Computed values

1. P-62m TaN(10-10) on P-1 Ca2V2O7(001): r2SCAN+rVV10 shortest distance across the interface 1.93 Å, interface dipole -1.69 eV
2. BaCaPtSi$_3$ in Fmmm, #69: r2SCAN avg. Bader vol. (Ba) 24.9 Å³, avg. Bader vol. (Ca) 15.2 Å³, avg. Bader vol. (Pt) 29.7 Å³, avg. Bader vol. (Si) 23.4 Å³
3. Li$_2$ZnGeBr$_6$ in P1, #1: r2SCAN+rVV10 splitting of the top two valence bands 0.71 eV
4. AgAlP2O7 in P21/c: r2SCAN Pugh's ductility index (B/G) 1.95, compressional wave velocity 6.71 km s⁻¹, shear wave velocity 3.70 km s⁻¹, v$_m$ 4.13 km s⁻¹, Debye temperature 550 K, minimum phonon thermal conductivity 1.6 W/(m K)
5. Tl2TeO6 in P321: HSE06 calculated minimum direct energy gap 1.04 eV
6. FeRuRh$_2$ in P4/mmm, #123: r2SCAN volume scaling exponent of the magnetic moment 0.59, bulk modulus under hydrostatic loading 255 GPa
7. Cd$_4$SeS$_3$ in R3m, #160: r2SCAN and r2SCAN+rVV10 (remark: signs depend on the cell's orientation) linear electrooptic coefficient r33 (ionic term) -1.16 pm/V, linear electrooptic coefficient r22 (ionic term) -0.88 pm/V, linear electrooptic coefficient r13 (ionic term) 0.62 pm/V, linear electrooptic coefficient r51 (ionic term) 0.60 pm/V
8. amorphous Al52Lu21Hf18Si9 oxide: r2SCAN+rVV10 (remark: a learned potential made the glass) ion-clamped dielectric constant 3.28, static dielectric constant 11.8
9. GaSn$_2$Bi in Fm-3m, #225: r2SCAN+rVV10 magnetization M 0.00 μB/atom
10. NbRu$_2$Zn in Fm-3m, #225: r2SCAN free-carrier plasma energy without interband screening 4.95 eV, lowest plasmon energy 15.25 eV, fraction of incident sunlight absorbed by an opaque specimen 43 %, luminous transmittance of a 10 nm thick film 14 %, average interband ε₂ between 800 and 2500 nm 17
11. LaY$_2$Sc$_2$ in P4/mbm, #127: r2SCAN La-site V$_{zz}$ 9.45 ×10²¹ V/m², EFG asymmetry (La) 0.00, absolute value of the nuclear quadrupole coupling constant of lanthanum 47.1 MHz, highest nuclear quadrupole resonance frequency of lanthanum 10.1 MHz, Y-site V$_{zz}$ -2.19 ×10²¹ V/m², EFG asymmetry (Y) 0.08
12. CsK$_3$Se$_2$ in Pmc2$_1$, #26: r2SCAN+rVV10 Cs-site V$_{zz}$ 6.27 ×10²¹ V/m², EFG asymmetry (Cs) 0.09, absolute value of the nuclear quadrupole coupling constant of cesium 0.520 MHz, highest nuclear quadrupole resonance frequency of cesium 0.111 MHz
13. La$_2$Zn$_4$Ga$_3$Sn in P-4m2, #115: r2SCAN number of 5p electrons per tin atom in filled states 3.1, barycentre of the filled part of the Sn 5p band referenced to the Fermi energy -3.40 eV
14. K$_2$MnZr$_2$Se$_6$ in C2/m, #12: r2SCAN+rVV10 E_above_hull 0.0 meV/atom, cohesive energy per atom 4.52 eV per atom, volumetric mass density 4.34 g/cm3
15. HgGa$_2$Se$_2$ in R-3m, #166, n-type carriers: HSE06 with spin–orbit coupling thermopower S with 1e+18 carriers/cm³ at 600 K -543 μV K⁻¹, thermopower S with 1e+19 carriers/cm³ at 600 K -347 μV K⁻¹, thermopower S with 1e+20 carriers/cm³ at 600 K -169 μV K⁻¹, thermopower S with 1e+21 carriers/cm³ at 600 K -67 μV K⁻¹
16. NbFe$_4$Pd in F-43m, #216: PBEsol+SOC magnetization M 1.24 μB/atom
17. Nb$_3$RuIr$_2$ in Cmmm, #65: r2SCAN niobium 4d density of states at the Fermi energy per eV per niobium atom 0.98, ruthenium 4d density of states at the Fermi energy per eV per ruthenium atom 0.69, iridium 5d density of states at the Fermi energy per eV per iridium atom 0.47
18. half-Heusler TbPtSb: r2SCAN ΔE$_f$ -1.38 eV per atom
19. Cu$_2$ZnO$_2$ in P2$_1$2$_1$2, #18: r2SCAN ΔE$_f$ -0.90 eV per atom
20. Mo$_2$N in Cmcm, #63, (001) facet: r2SCAN surface energy σ 2.64 J/m²
21. BaSr$_2$Mg$_2$In$_2$ in R-3m, #166: r2SCAN In-site V$_{zz}$ 3.85 ×10²¹ V/m², EFG asymmetry (In) 0.00, absolute value of the nuclear quadrupole coupling constant of indium 71.9 MHz, highest nuclear quadrupole resonance frequency of indium 12.0 MHz
22. Li$_8$N$_2$Se in I4$_1$md, #109: r2SCAN atomic volume 11.1 Å³/atom
23. CdZnGeO$_4$ in Cm, #8, neutral O monovacancy (VO) (site 2 of 8), 28-atom cell, from the pure elements: r2SCAN formation energy 3.33 eV
24. Ca$_2$SiB$_2$O$_7$ in P-42$_1$m, #113: r2SCAN c$_v$ at 298 K 0.761 J/g·K
25. Sr$_2$Ca(BO$_3$)$_2$ in C2/m, #12: an estimate of Ce³⁺'s light (PBEsol ΔSCF and a learned potential's force constants) estimated ΔE$_{Stokes}$(Ce³⁺) 0.49 eV, estimated spectral width of each of the two luminescence bands of trivalent cerium at 300 K 304 meV
26. AgCuIn$_2$Sn$_2$S$_8$ in Imm2, #44, n-type carriers: HSE06 with spin–orbit coupling maximum power factor per unit relaxation time (PF/τ) at 300 K 3.7 ×10¹⁰ W/(m K² s), maximum power factor per unit relaxation time (PF/τ) at 600 K 12 ×10¹⁰ W/(m K² s), maximum power factor per unit relaxation time (PF/τ) at 900 K 23 ×10¹⁰ W/(m K² s)
27. V6FeIr in Pm-3, neutral N interstitial, 32-atom cell, from the pure elements: HSE06 (remark: doubtful: it includes the strain energy of another functional's geometry) formation energy -0.22 eV
28. Ba$_6$Al$_5$N in R-3c, #167: r2SCAN calculated band-gap energy 0.00 eV
29. Ag$_2$CdMnBr$_6$ in R3, #146: r2SCAN+U+rVV10 effective hole mass parallel to the ab plane 2.7 m_e, hole effective mass along c 2.8 m_e
30. Pb$_3$Zn$_3$V$_2$TeO$_{14}$ in P321, #150: r2SCAN (remark: signs depend on the cell's orientation) second-harmonic generation coefficient d11 -5.80 pm/V
31. Pt$_2$SnSe$_2$ in P6$_3$/mmc, #194, no spin: r2SCAN+rVV10 ΔE$_f$ -0.37 eV per atom
32. Be2Zn3SSe4 in R3m, at 6 GPa: r2SCAN lowest optical phonon frequency at Γ (imaginary shown as negative) 39.85 1/cm, ε$_∞$ (isotropic average) 5.893, zero-frequency electronic refractive index (directional average) 2.428, birefringence (n$_e$ − n$_o$) 0.023